formula; symmetry; system; method; remark; result; experimental value
Ca2Ag6In; P-3m1, no. 164; -; r²SCAN; -; "imaginary part of the dielectric constant due to interband transitions at 3 eV 2.7; imaginary part of the dielectric constant due to interband transitions at 5 eV 3.9"; -
La2RhAg; P21/m, no. 11; -; r²SCAN; -; "Bader volume averaged over La sites 24.4 Å^3; Bader volume averaged over Rh sites 27.9 Å^3; Bader volume averaged over Ag sites 29.9 Å^3"; -
Fm-3m Al(100) on Pa-3 SrN2O6(100); -; -; r2SCAN+rVV10 with HSE06 band edges; this method failed a lab check: a barrier's change between two metals on one substrate; "φBn 1.65 eV; φBp 4.13 eV"; -
Fe10GaB3; Fm-3m, no. 225; -; r²SCAN; -; minimum swap energy ΔE_swap over pairs of unlike atoms 0.66 eV; -
3R-WSe2; R3m; -; r2SCAN shifted to the HSE06 gap + spin-orbit coupling; -; "long-wavelength index of refraction 3.45; electronic contribution to the dielectric constant 11.9; real part of the complex refractive index at 589 nm 4.09; zero-frequency electronic birefringence Δn(0) 0.691; birefringence at a wavelength of 589 nm 1.214; direct absorption edge (α = 1 μm⁻¹) 1.73 eV"; "WSe2 (P63/mmc): refractive index 4.5 (at 589 nm, only one index listed); WSe2 (layered, uniaxial, P63/mmc): size of the birefringence 1.34 (at 1550 nm, optically negative, spectroscopic ellipsometry)"
Ra2MgTeO6; Fm-3m, no. 225; -; r²SCAN; -; calculated lowest direct energy gap with spin–orbit effects 2.56 eV; -
Sr7Ga16PoTe16Se16; P2; -; HSEsol; -; cell volume per atom 29.4 Å³/atom; -
Ti4Si; Pbcm, no. 57; -; r²SCAN; -; cell volume per atom 16.6 Å³/atom; -
SmMgTl; P-62m, no. 189; -; r2SCAN + spin-orbit coupling; The undoped crystal's own electrons and holes change the coefficient by 10 μV/K or more up to 10²⁰ per cm³ at 300 K, up to 10²⁰ at 600 K and up to 10²¹ at 900 K, and the second set's often at heavier doping and lower temperature too. Those values, of which some even have their sign reversed, hang on the overlap, and on giving electrons and holes the same relaxation time. r2SCAN can close a real gap. In the DFT code and without spin-orbit coupling, HSE06 gives these bands no gap; "Seebeck coefficient at zero doping and 300 K with 1/τ(E) ∝ DOS(E) 1 uV/K; Seebeck coefficient at zero doping and 600 K with 1/τ(E) ∝ DOS(E) 7 uV/K; Seebeck coefficient at zero doping and 900 K with 1/τ(E) ∝ DOS(E) 12 uV/K"; -
DyPtSi; Pnma, no. 62; -; r²SCAN; -; "plasma frequency 4.2 eV; RMS Fermi speed 0.55 ×10⁶ m/s; density of states at the Fermi level for both spins 0.41 per eV per atom; electron-phonon coupling strength 0.52; λtr 0.53; phonon energy at which the cumulative transport electron-phonon coupling reaches half its total 12 meV"; -
α-MnMoO4-type CrVO4; C2/m; -; r2SCAN+U; -; calculated energy band gap 2.41 eV; CrVO4 (phase II): band gap 2.6 eV
Ba3Ag2Zn2; Immm, no. 71; -; r²SCAN; -; N(EF) 0.82 per eV per atom; -
Pd3Co2In2; C2/m, no. 12; ε_biax = -3% in the (100) plane; PBEsol+DMFT; -; "largest persistent d-electron local moment in the paramagnet 1.141 Bohr magnetons; instantaneous d-shell moment (maximum over sites) 1.688 Bohr magnetons; quasiparticle mass enhancement 3.223"; -
Mg3In2Se6; R-3m, no. 166; -; r2SCAN+rVV10; -; formation enthalpy -1.11 eV/atom; -
CsBaF3; R3c, no. 161; using the FrBaF3 cell parameters; HSE06; -; calculated Eg (direct) 7.553 eV; -
chalcopyrite BeSiAs2; -; -; r2SCAN + spin-orbit coupling; -; r²SCAN energy gap with spin-orbit interaction 1.23 eV; -
CsGaCl4; Pnma, no. 62; -; r2SCAN + spin-orbit coupling; -; "spin splitting of the valence band 0.00 meV; spin-splitting coefficient αVB 0.00 eV Å; spin splitting of the conduction band 0.00 meV; conduction-band spin-splitting coefficient α 0.00 eV Å"; -
CaRh2GaSi; P4/nmm; -; r²SCAN; -; "magnitude of CQ(Ga) 8.31 MHz; highest ν_NQR(Ga) 4.16 MHz; silicon electric field gradient (Vzz) -2.43 ×10²¹ V/m²; ηQ(Si) 0.00"; -
BaY2PtO5; P4/mbm, no. 127; at a temperature of 600 K; r²SCAN; -; "frequency ω at which the normalized cumulative κL reaches 50% 75 cm-1; frequency ω at which the normalized cumulative κL reaches 90% 440 cm-1"; -
bcc Ba; -; -; r²SCAN; -; crystal density 3.51 g/cm³; density 3.595 g/cm³ (293 K)
CaI2; P-3m1; -; HSE06+D3; -; "calculated lowest direct bandgap 5.24 eV; calculated SOC-corrected band gap 4.06 eV; crystal density 4.27 g/cm³; ΔE vs. competing phases -694 meV per atom"; band gap 6.0 eV, density 3.956 g/cm³
Rb2Ba(CO3)2; R-3m, no. 166; -; r²SCAN; -; cell volume per atom 17.2 Å³/atom; -
Ca4GeN4; P-1, no. 2; -; r²SCAN; -; "average Bader charge of Ca 1.43 e; average Bader charge of Ge 1.81 e; average Bader charge of N -1.89 e"; -
ZrTi2InN; P4/mmm, no. 123; -; r²SCAN; -; "spectral reflectance R(λ) at 450 nm 53 %; spectral reflectance R(λ) at 550 nm 55 %; spectral reflectance R(λ) at 633 nm 50 %; spectral reflectance R(λ) at 650 nm 48 %"; -
interface between crystalline MoZrN2 and a-Al2O3, interfacial oxygen 7 nm⁻²; -; -; r²SCAN; "a learned potential made the glass; this method failed its lab check"; effective work function (EWF) 5.321 eV; -
ScNi4P3; P4/mmm, no. 123; -; r²SCAN; -; "L* (CIELAB colour) 73; a* coordinate in CIELAB color space -2; CIELAB b* -2; C* (CIELAB color) 3"; -
Zr2Pd3Ag; P4mm; -; HSE06; -; DOS near EF (about ±0.2 eV) 0.278 states/eV per atom; -
RbLuMgSe3; Cmcm, no. 63; -; r2SCAN+rVV10; -; formation enthalpy -1.77 eV/atom; -
rock-salt MgO; -; Mg monovacancy; r2SCAN with HSE06 band edges; further charges may be stable; "ZPL energy for electron capture by the -1 charge state 4.55 eV; lattice reorganization energy λ (e⁻ capture, initial q = -1) 1.25 eV; mean phonon energy of the q → q − 1 electron-capture transition with q = -1 66 meV; lower limit of the Huang-Rhys parameter for electron capture at q = -1 18.8; classical NMP barrier (e⁻ capture, initial charge state -1) 2.19 eV; photoluminescence peak energy for radiative recombination of a conduction-band electron with the defect in charge state -1 3.30 eV"; -
LaAcBeS4; Imma, no. 74; -; r²SCAN; -; calculated energy band gap 0.60 eV; -
WRh2Al; P4/mmm; -; PET-OMat-S (machine-learned potential); -; softest optical mode frequency at q = 0 (negative if unstable) 138.8 cm-1; -
CoNi4Pt; Imma, no. 74; -; r2SCAN + spin-orbit coupling; -; "Co orbital moment for magnetization along the b axis 0.080 Bohr magnetons; cobalt orbital moment m_orb for S ∥ a 0.082 Bohr magnetons; platinum orbital moment m_orb for S ∥ a 0.107 Bohr magnetons"; -